Simulation summary

DFT (r2SCAN) predicts that Sr2TaN3 (C2/c) (at 600 K) has a cubic anharmonicity of the forces at classical thermal amplitudes as a percentage of the harmonic term of 21, a percent of heat-carrying phonon scattering due to four-phonon processes of 17 and a coherences' conductivity κC as a percentage of total lattice thermal conductivity of 36.

HSE06 + spin-orbit coupling gives positive charge carriers (holes) in Ba4AgSb3O12 (Im-3m) a S at carrier concentration 1e+18 cm⁻³ and T = 300 K of 577 μV/K, a S at carrier concentration 1e+19 cm⁻³ and T = 300 K of 380 μV/K, a S at carrier concentration 1e+20 cm⁻³ and T = 300 K of 192 μV/K and a S at carrier concentration 1e+21 cm⁻³ and T = 300 K of 65 μV/K.

r2SCAN + spin-orbit coupling gives conduction electrons in Bi2Hg3S2Cl8 (C2/m) a maximum PF/τ at 300 K of 7.2 ×10¹⁰ W/(m K² s), a maximum PF/τ at 600 K of 9.3 ×10¹⁰ W/(m K² s) and a maximum PF/τ at 900 K of 8.9 ×10¹⁰ W/(m K² s).

r2SCAN+rVV10 predicts that C15H11NS (Cmc21) has an electric field gradient Vzz at N of -11.0 ×10²¹ V/m², an asymmetry parameter η of the N EFG tensor of 0.12, a magnitude of CQ(N) of 5.42 MHz, a highest zero-field quadrupole resonance frequency of the N nuclei of 4.22 MHz, an electric field gradient Vzz at S of -23.4 ×10²¹ V/m² and an asymmetry parameter η of the S EFG tensor of 0.73.

r2SCAN+rVV10 predicts that RbPbAsCl6 (P312) has an electric field gradient Vzz at Rb of -0.74 ×10²¹ V/m², an asymmetry parameter η of the Rb EFG tensor of 0.00, a magnitude of CQ(Rb) of 2.40 MHz, a highest zero-field quadrupole resonance frequency of the Rb nuclei of 1.20 MHz, an electric field gradient Vzz at Pb of 7.25 ×10²¹ V/m² and an asymmetry parameter η of the Pb EFG tensor of 0.00.

hybrid DFT (HSE06) gives MnTiVSe2S2 (Cm) a computed E_gap of 0.96 eV.

r2SCAN+U gives MnNb(PO4)2 (P21/m) a mean combined spin moment of each Mn atom and the polarization it induces of 5 μ_B and a mean combined spin moment of each Nb atom and the polarization it induces of 1 μ_B.

DFT (PBEsol) gives MoNiAl2 (Fm-3m) (+3% biaxial strain in the (001) plane) (remark: doubtful) an energy difference ΔE with respect to the unstrained lattice of 15.97 meV atom⁻¹.

hybrid DFT (HSE06) gives I substituting for S (site 1 of 2) in Ge4SSe3 (Pm) (1 in 4) a computed widest band gap in the vicinity of the Fermi level of 1.068 eV and a computed energy gap between occupied and unoccupied states of 0.000 eV. In the lab, GeS0.25Se0.75 (alloy, Pnma) shows a band gap of 1.27 eV (nanostructure, diffuse reflectance).

r2SCAN+rVV10 gives Be2(NO3)3F (C2) a bulk elastic modulus of 13 GPa.

DFT (r2SCAN) gives Y6MgCu2 (Immm) a Curie point Tc of 13 K, a mean-field estimate of the ordering temperature of 18 K, a ΘCW of 16 K and a magnon bandwidth W of 149 meV.

DFT (r2SCAN) predicts that MgRu2Si2 (I4/mmm) has an elastic stiffness constant C11 of 252 GPa, an elastic stiffness constant C12 of 140 GPa, an elastic stiffness constant C13 of 106 GPa, an elastic stiffness constant C33 of 230 GPa, an elastic stiffness constant C44 of 36.0 GPa and an elastic stiffness constant C66 of 111 GPa.